Calculated properties

| formula | space group | case | method | remark | result | lab value |
|---|---|---|---|---|---|---|
| GdCu₄In | F-43m | (1 0 0) slab, terminated by a half layer of Gd, with 2 Cu beneath | r²SCAN | - | surface energy per unit area 1.52 J/m^2 | - |
| ZnIn₂TeS₃ | P2/m | at 600 kelvin | r²SCAN+rVV10 | - | intragrain lattice thermal conductivity along a for a grain size of 100 nm 1.7 W/(m K); b-axis lattice thermal conductivity of a single 100 nm grain 2.2 W/(m K); intragrain lattice thermal conductivity along c for a grain size of 100 nm 0.50 W/(m K) | - |
| CaCd2P2 | P-3m1 | - | r²SCAN | - | energy above hull (E_hull) 0.0 meV/atom; cohesive energy of the solid 2.92 eV/atom; crystal density 4.84 g/cc | density = 4.87 g/cm³ (CaAl2Si2 type, X-ray density, X-ray diffraction) |
| anti-Ruddlesden–Popper Ca₄As₂O | - | - | HSE06 | - | crystal density 3.406 g/cc; mean NN distance 2.574 Å; unit cell dimension a 4.538 Å; c-axis length 15.44 Å; mean As-site bond distance (CN = 9) 3.153 Å | a = 4.537 Å |
| Ti₃Au₄Sn₄ | I-42m | - | r²SCAN shifted to the HSE06 gap | - | calculated optical absorption onset relative to E_g 0.54 eV; E_onset (direct absorption, α = 10/μm) 1.27 eV; α_dir(589 nm) 54 per μm; theoretical maximum power conversion efficiency of a 0.5 μm thick solar cell from direct absorption 12.7 % | - |
| AlSb(110) (F-43m)/RbSmS₂(10-14) (R-3m) interface | - | - | r²SCAN+rVV10 with HSE06 band edges | 4f levels left out | valence-band offset (AlSb minus RbSmS₂) 1.61 eV; conduction-band offset (AlSb minus RbSmS₂) 0.0725 eV | - |
| Ca₂CoAlO₅ | P1 | - | HSE06 | - | calculated direct gap E_g^dir 2.08 eV | - |
| Fm-3m Ag(100) on P4/nmm BiOF(001) | - | - | r²SCAN+rVV10 | this method failed a lab check: work of separation | work of separation per unit area 0.628 J/m^2 | - |
| Pt₄Pd₃Sb | I4/mmm | (1 0 0) slab, 4.0 Å thick film | HSE12s | - | work function 5.29 eV | - |
| ZrCrAs₂ | P6₃mc | - | r²SCAN | - | site magnetic moment (max.) 2.95 μB; μ_0M 0.00 T; spin polarization ratio at the Fermi energy (absolute value) 0.00 %; E(lowest non-FM order) − E(FM) -49 meV per magnetic atom | - |
| Ta₂V₄C₃P₃ | C2/c | - | r²SCAN | - | E_form -0.79 eV/atom | - |
| LiCd2GaSe4 | I-4 | - | r²SCAN+rVV10 shifted to the HSE06 gap | - | zero-frequency electronic refractive index 2.41; optical dielectric constant 5.79; refractive index at 589 nm 2.61; long-wavelength Δn 0.016; birefringence at 589 nm 0.024; E_onset (direct absorption, α = 1/μm) 2.32 eV | - |
| RuO(OH) | Pmn2₁ | - | r²SCAN | - | E_FM − E_min (minimum over collinear and non-collinear orders) 0.0 meV per magnetic atom | - |
| Ta3NbSn2O12 | P1 | - | r²SCAN | - | volume 13.0 Å³/atom | - |
| HgNiO₂ | R-3m | - | r²SCAN+U | - | density of states effective mass for electrons 0.62 m_e; effective density of states in the conduction band at 300 K 1.2e+19 cm⁻³; energy separation to the next conduction band of the same spin 0.22 eV; hole effective mass m_p* 2.6 m_e; DOS effective mass m*_DOS (holes) 3.9 m_e; N_V (300 K) 2e+20 cm⁻³ | - |
| Hg(NO3)I | Pnma | (001) surface, ending in I over 2 O, from the bulk band edges | HSE06 | - | surface ionization potential (IP) 7.35 eV | - |
| Ti2VAl | P4/mmm | - | r²SCAN | - | optical reflectivity R at 450 nm 57 %; optical reflectivity R at 550 nm 55 %; optical reflectivity R at 633 nm 54 %; optical reflectivity R at 650 nm 54 % | - |
| Pt₂PdTe₆ | P-31m | (10-10) slab, 12.1 Å thick film | TM | doubtful: it includes the strain energy of another functional's geometry | surface energy per unit area 0.90 J/m^2 | - |
| Sb(0001)/polar orthorhombic hafnia-structured HfO₂(100) interface | - | - | r²SCAN+rVV10 with HSE06 band edges | - | Schottky barrier Φ_n 2.58 eV | - |
| Y₃Ag₃Al₈ | C2/m | - | HSE06 | - | DOS within ~0.4 eV of E_F 0.284 states/eV per atom | - |
| YInGeS₄ | P2₁ | - | r²SCAN+rVV10 | - | occupation n_4p per Ge atom 2.2; occupation n_3p per S atom 4.6; occupied S 3p band centre relative to the VBM -2.79 eV | - |
| HfTiNbN₃ | I4mm | pressure: 4.5 GPa | HSE06 | - | volume 10.5 Å³/atom | - |
| V2RuRhAs2 | P-4m2 | - | r²SCAN | - | E_form -0.47 eV/atom | - |
| Co₅NiPt₄ | Pmmm | - | r²SCAN | - | calculated E_gap 0.00 eV | - |
| Ba₂Au₃Sn | Pmm2 | - | r²SCAN | - | avg. Bader vol. (Ba) 26.8 Å^3; avg. Bader vol. (Au) 30.8 Å^3; avg. Bader vol. (Sn) 30.9 Å^3 | - |
| SrLa3MgAlO8 | Amm2 | - | r²SCAN | - | Δa/a (%) per 1% ΔV/V 0.33; axial strain ε_b (%) at a volume strain of 1% 0.36; axial strain ε_c (%) at a volume strain of 1% 0.31 | - |
| La2RhPdP2 | P-6m2 | - | r²SCAN | - | La 5d partial density of states at the Fermi level per eV per La atom 0.21; La 4f partial density of states at the Fermi level per eV per La atom 0.046; Rh 4d partial density of states at the Fermi level per eV per Rh atom 0.32; Pd 4d partial density of states at the Fermi level per eV per Pd atom 0.17; P 3p partial density of states at the Fermi level per eV per P atom 0.23 | - |
| Nb₆CrRu | I4/mmm | - | r²SCAN | - | average Bader charge of Nb 0.28 e; average Bader charge of Cr -0.18 e; average Bader charge of Ru -1.48 e | - |
| CdZn₃Se₄ | P2₁ | - | r²SCAN+rVV10 | - | net spin moment 0.00 Bohr magnetons per atom | - |
| SiSeS | Ima2 | n-type carriers | HSE06 + spin-orbit coupling | - | Seebeck coefficient at 600 K and a carrier concentration of 1e+18 cm⁻³ -603 uV/K; Seebeck coefficient at 600 K and a carrier concentration of 1e+19 cm⁻³ -406 uV/K; Seebeck coefficient at 600 K and a carrier concentration of 1e+20 cm⁻³ -213 uV/K; Seebeck coefficient at 600 K and a carrier concentration of 1e+21 cm⁻³ -69 uV/K | - |
| Mn₂CrO₄ | C2/c | - | r²SCAN+U | - | centroid of the Mn-projected phonon DOS 242 cm^-1; centroid of the Cr-projected phonon DOS 311 cm^-1; centroid of the O-projected phonon DOS 453 cm^-1 | - |
| GaGeTe(0001) (R-3m)/Ta₃N₅(001) (Cmcm) interface | - | - | r²SCAN+rVV10 | - | work of separation per unit area 0.448 J/m^2; minimum interfacial distance 3.12 Å; interfacial dipole energy -0.507 eV | - |